First-principles data

TiPtSSe3 (#6) | optB88-vdW (remark: doubtful: the gap is so narrow that the bands may be crossed or inverted) | calculated VBM–CBM gap: 0.05 eV
Tl2ZnSnO6 (#73) | r2SCAN | cell volume per atom: 13.3 Å3/atom
C7H5NO5 (P-1) | r²SCAN+rVV10 | cell volume per atom: 9.4 Å3/atom [measured: volume 9.91 Å³/atom (120 K, diffraction)]
CrPd9Al2 (#123) | r2SCAN | mean Bader basin volume V_Bader of Cr: 10.7 Å3 | mean Bader basin volume V_Bader of Pd: 16.6 Å3 | mean Bader basin volume V_Bader of Al: 7.3 Å3
Ca2Mg2SiGe (#8) | r2SCAN | relative energy vs. Pmc21 ordering: 0.038 meV per atom
Hf0.5Mg0.5B2 (#191), randomly substituted solid solution | r2SCAN | average Hf–B bond length: 2.50 Å | average Mg–B bond length: 2.51 Å
6H-ZnS(11-20) slab, terminated by ZnS over ZnS | r2SCAN | scalar surface stress ½ Tr f (positive if tensile): 0.1 N/m
Al2O3, Mn migration by the interstitial mechanism, corundum, charge +3, unpaired electrons: 2 | RPA+ on HSE06's orbitals (remark: If the spin changes on the way, to 4 unpaired electrons, the barrier in r2SCAN could be as low as 2.45 eV; In HSE06 the form with 4 unpaired electrons is 0.11 eV lower, and its own barrier is 2.27 eV; this method missed its lab check) | barrier to long-range migration in 3D: 4.15 eV
La2Au4InGe3 (P-4m2) | r2SCAN | maximum ρλ over the transport axes: 29.8 ×10⁻¹⁶ Ω m²
A15 V3Rh | r2SCAN | cell volume per atom: 13.4 Å3/atom [measured: volume 13.54 Å³/atom (diffraction)]
SrNi2V2O8 (#110) | r²SCAN+U | K_0: 100 GPa
Ti2IrPdGa2 (#187) | r2SCAN | Fermi-level density of states g(E_F) in the presence of SOC: 0.70 per eV per atom